Computed values

We ran r²SCAN on tetragonal BaMgAsF (P4/nmm) (temp. 300 K) and found that its percentage ratio of third-order to harmonic forces under classical thermal sampling is 19, its percentage share of four-phonon interactions in the scattering of heat-conducting phonons is 7 and its coherences' conductivity κ_C as a percentage of total lattice thermal conductivity is 2.

When Al vacancy in ScAlTeO6 (P-31c) is calculated with r2SCAN with HSE06 band edges (remark: further charges may be stable), the photoluminescence linewidth at 300 K for recombination of a conduction-band electron with the defect in charge state -2 is 0.72 eV.

We ran r2SCAN+rVV10 on tetragonal Ba2NpS6 (P4_2/nmc) and found that its effective density of states for holes at T = 300 K is 4.2e+19 cm⁻³, its energy separation to the next valence band of the same spin is 0.00 eV and its magnitude of the VBM offset between spin channels is 0.26 eV.

We ran r²SCAN on Sr6Fe(CN2)2N3 (P21212) (at 300 K) and found that its lattice thermal conductivity along the a axis within a single 100 nm grain is 1.4 W/mK, its lattice thermal conductivity along the b axis within a single 100 nm grain is 0.86 W/mK and its lattice thermal conductivity κ_L of an individual 100 nm crystallite along the c axis is 2.0 W/mK.

When Ni8GeAs2 (C2/m) is calculated with r²SCAN (remark: metallic, and in good metals electrons carry most of the heat), the bulk/shear modulus ratio is 4.36, the longitudinal sound velocity v_L is 5.16 km/s, the speed of sound (transverse waves) is 2.16 km/s, the average sound speed v_avg is 2.45 km/s, the θ_D is 322 K and the minimum lattice thermal conductivity κ_min is 1.0 W/mK.

When the interface between La(111) and BaF2(111) (fluorite structure) is calculated with r2SCAN+rVV10 (remark: this method failed a lab check: a work of adhesion's change between two substrates), the work of separation W_sep is 0.62 J m-2, the work of adhesion (limited to the metal's work of cohesion) is 0.62 J m-2 and the equilibrium wetting angle θ_eq is 106 degrees.

We ran r²SCAN on monoclinic Sc2Ir2Zn (C2/c) and found that its volume-specific absorption cross-section σ_abs/V of a small sphere in H₂O (400–700 nm) is 12 μm²/μm³ and its volume-specific absorption cross-section σ_abs/V of a small sphere in H₂O (700–1350 nm) is 4.8 μm²/μm³.

When trigonal RbYMgBr6 (P-31c) is calculated with r2SCAN+rVV10, the energy offset between the first and second valence bands is 0.00 eV.

We ran r²SCAN on a tetragonal GdCu2Si2(001) slab (I4/mmm) (outermost layer a half layer of Gd, subsurface Si) and found that its outward displacement of the outermost Gd atoms relative to the slab centre is -0.34 angstrom.

We ran r²SCAN on orthorhombic LiTi2N3 (Immm) and found that its cell volume per atom is 9.3 Å3/atom.

In experiments on SrO (Fm-3m), the formation enthalpy is -592 kJ/mol, or -3.068 eV/atom (298 K, Kubaschewski thermochemical tables). We ran WC on hexagonal SrO (P6_3/mmc) (initial structure: P63/mmc) and found that its heat of formation is -2.89 eV/atom.

We ran r²SCAN on Ca3Y2Si3O12 (Ia-3d) and found that its E_above_hull is 19 meV/atom, its cohesive energy (E_coh) is 6.56 eV/atom and its calculated density is 3.86 g/cm3.

When the (110) surface of cubic perovskite SrCrO3 (Pm-3m) (ending in half a plane of O over SrCrO) is calculated with r²SCAN, the work function Φ is 5.13 eV.

We ran DFT-LDA on a trigonal IrCo3Ni2(11-20) slab (P3m1) (7.7 Å thick film) and found that its net spin moment is 1.10 μB/atom.

When C15H12ClN5O (P21) is calculated with r2SCAN+rVV10, the number of 2p electrons per nitrogen atom in filled states is 3.3, the barycentre of the filled part of the N 2p band referenced to the valence band edge E_v is -4.73 eV, the number of 3p electrons per chlorine atom in filled states is 5.1 and the barycentre of the filled part of the Cl 3p band referenced to the valence band edge E_v is -3.10 eV.

We ran r2SCAN+U on KFe(NO3)(PO4) (P-1) and found that its average net Bader charge per K atom is 0.91 e, its average net Bader charge per Fe atom is 2.01 e, its average net Bader charge per P atom is 3.88 e, its average net Bader charge per N atom is 0.88 e and its average net Bader charge per O atom is -1.10 e.

We ran SOGGA on tetragonal BaSiN2 (I-42d) and found that its heat of formation is -1.23 eV/atom.

We ran HSE on the N(O)–In(Sn) complex in rutile SnO2 and found that its net spin moment at charge +3 is 1 μ_B and its net spin moment at charge -1 is 1 μ_B.

We ran r2SCAN+rVV10 with HSE06 band edges on the LaFeO3(110) [Pnma]/MoSe2(0001) [P6_3/mmc] heterojunction and found that its valence band lineup (LaFeO3 measured from MoSe2) is -0.764 eV and its conduction band lineup (LaFeO3 measured from MoSe2) is 1.49 eV.

When rhombohedral SrPbS2 (R-3m) is calculated with GW (G₀W₀@PBE), the theoretical E_g (direct) is 2.494 eV.

We ran r2SCAN+rVV10 with HSE06 band edges on P(i) in monoclinic Ba3In2P4 (C2/c) and found that its (+/0) charge transition level above the VBM is 0.60 eV, its (+/0) charge transition level below the CBM is 1.22 eV, its (0/-) charge transition level above the VBM is 0.72 eV and its (0/-) charge transition level below the CBM is 1.10 eV.

We ran r²SCAN on an orthorhombic LaMgFe2Al7(010) slab (Pbam) (outermost layer Al, subsurface LaAl2) and found that its magnetization integrated within the sphere around each topmost Fe atom is 2.23 μ_B.

When NaInBr4 (P212121) is calculated with r2SCAN and r2SCAN+rVV10 (remark: signs depend on the cell's orientation), the r63 Pockels coefficient is -0.89 pm/V, the r41 Pockels coefficient is 0.72 pm/V and the r52 Pockels coefficient is -0.55 pm/V.

When tetragonal Rb2MnCl4 (I4/mmm) is calculated with MACE-MPA-0 (machine-learned potential), the heat of formation is -1.74 eV/atom.